DFT-r2SCAN predicts that CaSn [Cmcm] has a bulk modulus B0 of 42 GPa.
DFT-r2SCAN gives cubic Sc3ZnN [Pm-3m] a bulk modulus B0 of 114 GPa.
DFT-r2SCAN predicts that cubic strontium ferromolybdate (Sr2FeMoO6) [Fm-3m] has a bulk modulus B0 of 171 GPa.
DFT-r2SCAN predicts that monoclinic La3Pd3Al8 [C2/m] has a bulk modulus B0 of 90 GPa.
r²SCAN+rVV10 predicts that monoclinic AuBi3 [P2_1/m] has a bulk modulus B0 of 52 GPa.
PBEsol, Reuss's bound at 300 K, on the crystal relaxed again in that predicts that rock-salt titanium mononitride has a bulk modulus B0 of 289 GPa. As measured, TiN (Fm-3m) has a bulk modulus of 282 GPa (powder, radial X-ray diffraction in a diamond-anvil cell at 54.7 degrees).
PET-MAD-S 1.6 (machine-learned potential) predicts that rhombohedral In6AlP2Sb5 [R3m] has a bulk modulus B0 of 49 GPa.
PBE0 gives NiSO4·H2O [C2/c] a bulk modulus B0 of 64 GPa. Experimentally, it has a bulk modulus of 60 GPa (monoclinic kieserite type (alpha), high-pressure crystallography).
DFT-r2SCAN predicts that monoclinic RhSnTe [P2_1/c] has a bulk modulus B0 of 102 GPa.
DFT-HSE06 gives Ir4Sn7Pb [P-43m] a bulk modulus B0 of 129 GPa.
r²SCAN+rVV10 predicts that Ca3Ru2O7 [Cmc21] has a bulk modulus B0 of 169 GPa.
DFT-r2SCAN gives TiFePt2 [I4/mmm] a bulk modulus B0 of 219 GPa.